compound, symmetry, system, method, remark, result, experiment
triclinic KNaV2Mo2O12, "P1, #1", -, r2SCAN+rVV10, -, signed distance to the hull of all other phases (positive above) 75 meV per atom, -
Zn3Ta2O8, C2/c, -, GW (G0W0 from r2SCAN), -, calculated smallest valence-to-conduction band separation at the same k-point 5.87 eV; QP renormalization factor Z_VBM 0.77; quasiparticle weight at the conduction band minimum 0.83; calculated Eg^SOC 5.81 eV; calculated minimum vertical band gap in the presence of SOC 5.87 eV, "band gap 4.5 eV (powder, UV-Vis diffuse reflectance)"
triclinic C28H22Cl2CuN6O2S2, "P-1, #2", -, r2SCAN+rVV10, -, electron m* (∥ a) 6.3 m_e; electron effective mass m* along a direction tilted 8° from the reciprocal axis b* 21 m_e, -
rhombohedral ordered Sr1.75Ca0.25As, "R3m, #160", -, PET-MAD-S 1.6 (machine-learned potential), -, K0 24 GPa, -
tetragonal Hf2NbN3, "I4/mmm, #139", no spin, DFT (r2SCAN), -, E_f -1.68 eV/atom, -
orthorhombic NaAgUSe3, "Cmcm, #63", -, r2SCAN+rVV10, -, energy separation to the next valence band of the same spin 0.05 eV, -
FePtP, P4/nmm, -, hybrid DFT (HSE06), -, lowest optical phonon frequency at Γ (imaginary shown as negative) 44.21 cm⁻¹, -
tetragonal Cu2PdGe, "I-4m2, #119", -, DFT (r2SCAN), -, imaginary dielectric function ε2 (interband only) at 0.5 eV 55; imaginary dielectric function ε2 (interband only) at 0.75 eV 47; imaginary dielectric function ε2 (interband only) at 1 eV 23; imaginary dielectric function ε2 (interband only) at 1.25 eV 16; imaginary dielectric function ε2 (interband only) at 1.5 eV 15; imaginary dielectric function ε2 (interband only) at 2 eV 14, -
α-quartz silica, -, defect pair of Si-site P and F in an interstitial position (P_Si–F_i), DFT (r2SCAN), F_i can rearrange into a lower defect, "binding energy of the complex ((P_Si-F_i)^+ formed from P_Si^+ + F_i^0, positive = bound) 0.08 eV", -
bcc Ta(111) deposited on hexagonal MoTe2(0001), -, -, r2SCAN+rVV10, this method failed a lab check: work of separation, work per unit area to separate the interface into two free surfaces 1.38 J/m2, -
orthorhombic La2Ir2Zn, "Immm, #71", -, r2SCAN+rVV10, -, E_f -0.69 eV/atom, -
orthorhombic Y2RuIrGe2, "Pmc21, #26", -, DFT (r2SCAN), -, C11 218 GPa; C12 134 GPa; C13 72.7 GPa; C22 189 GPa; C23 96.9 GPa; C33 224 GPa, -
Ca2PdF6, Cmce, at 600 K, DFT (r2SCAN), -, median heat-carrier MFP 9.2 nm; median group speed of heat-conducting phonon modes 2.7 km/s; median phonon lifetime (heat-carrying modes) 3.1 ps, -
orthorhombic La2Se2S, "Cmc21, #36", -, r2SCAN+rVV10, -, C44 22.8 GPa; C55 34.0 GPa; C66 28.3 GPa, -
cubic YScAgAu, "F-43m, #216", -, DFT (r2SCAN), -, volume-normalized absorption cross section of a small nanosphere in water (400–700 nm) 31 μm²/μm³; volume-normalized absorption cross section of a small nanosphere in water (700–1350 nm) 8.2 μm²/μm³, -
monoclinic SrLa2Rh2, "C2/m, #12", -, DFT (r2SCAN), -, strontium electric field gradient (Vzz) 6.77 ×10²¹ V/m²; Sr quadrupolar asymmetry parameter ηQ 0.75; Sr quadrupolar coupling constant CQ (absolute value) 50.0 MHz; highest pure quadrupole resonance frequency of strontium 7.93 MHz, -
CrCuAl2, P4/mmm, -, DFT (r2SCAN), -, plasma frequency 3.69 eV; root-mean-square Fermi velocity 3.91 ×10⁵ m/s; resistivity–mean free path product (ρλ) 14.9 ×10⁻¹⁶ Ω m²; plasma frequency along the direction where it is lowest 3.60 eV; largest principal plasma frequency 3.86 eV; ρλ product along the best axis 14.6 ×10⁻¹⁶ Ω m², -
rhombohedral Ba2AlIr3O12, "R-3m, #166", -, DFT (r2SCAN), -, absolute local spin moment on Ir including SOC 0.78 Bohr magnetons, -
Y6Zn5Al, Cmmm, -, PET-OMAD-S (machine-learned potential), -, lowest optical phonon frequency at Γ (imaginary shown as negative) 48.90 cm⁻¹, -
tetragonal TiIrRhAl, "I-4m2, #119", -, PET-OMat-S (machine-learned potential), -, lowest optical phonon frequency at Γ (imaginary shown as negative) 128.5 cm⁻¹, -
monoclinic Na5NpO6, "C2/m, #12", -, DFT (r2SCAN), -, frequency of the highest phonon mode 692 cm⁻¹; average phonon frequency 290 cm⁻¹; θD (from mean phonon frequency) 557 K; width of the largest phonon bandgap 0 cm⁻¹; vibrational energy at 0 K 54.0 meV per atom; mass-specific isochoric heat capacity at 298 K 0.557 kJ/(kg K), -
monoclinic LaY5As6, "C2/m, #12", +1% biaxial strain in the (010) plane, DFT-PBEsol, -, mean atomic volume 24.9 Å³ per atom, -
chondrodite Mg5Si2O8F2(10-2), -, -, DFT (r2SCAN), -, surface energy per unit area 1.29 J/m2, -
tetragonal MgLi2SiTe4, "I-42m, #121", -1% uniaxial strain along [100], DFT-PBEsol, -, lowest optical phonon frequency at Γ (imaginary shown as negative) 41.39 cm⁻¹; ⟨ε∞⟩ 6.502; isotropically averaged refractive index n(λ → ∞) 2.550, -
niggliite (PtSn), -, -0.8% biaxial strain in the (11-20) plane, DFT-PBEsol, -, lowest optical phonon frequency at Γ (imaginary shown as negative) 75.44 cm⁻¹, -
monoclinic BaSb2, "P21/m, #11", "neutral vacant Ba site (Vac_Ba), Ba-rich", r2SCAN+rVV10, -, unrelaxed formation energy E_f 3.83 eV, -
La4GeN2, Cmcm, -, DFT (r2SCAN), -, E_f -1.15 eV/atom, -
WAlS4, C2/m, -, DFT-PBEsol, -, power reflection coefficient at 589 nm 42.15 %; optical constant n at 589 nm 3.270; extinction coefficient at 589 nm 2.092; optical constant n at 193 nm 2.612; extinction coefficient at 193 nm 2.071, -
Ca2SnGe2, P4/mbm, -, DFT (r2SCAN), -, number of electrons in occupied 5s states per Sn atom 1.6; normalized first moment of the occupied Sn 5s projected density of states about EF -6.87 eV; number of electrons in occupied 5p states per Sn atom 2.9; normalized first moment of the occupied Sn 5p projected density of states about EF -2.60 eV; number of electrons in occupied 4s states per Ge atom 1.6; normalized first moment of the occupied Ge 4s projected density of states about EF -8.28 eV, -
triclinic Ni9O10, "P-1, #2", at 300 K, r2SCAN+U, -, cubic force at classical thermal amplitudes (% of harmonic) 17; percentage of the inverse lifetime of heat-carrying phonons due to four-phonon collisions 3, -
orthorhombic SmErS2Br2, "Pmm2, #25", -, r2SCAN+rVV10 shifted to the HSE06 gap, -, refractive index n (λ → ∞) 2.13; high-frequency dielectric constant ε∞ 4.52; optical constant n at 589 nm 2.21; long-wavelength Δn 0.117; birefringence Δn at 589 nm 0.154; Abbe number 18, -
trigonal LiAgNpBr6, "P-31c, #163", -, r2SCAN+U, -, minimum lithium–bromine bond distance d_min 2.76 angstrom; minimum neptunium–bromine bond distance d_min 2.78 angstrom; minimum silver–bromine bond distance d_min 2.89 angstrom, -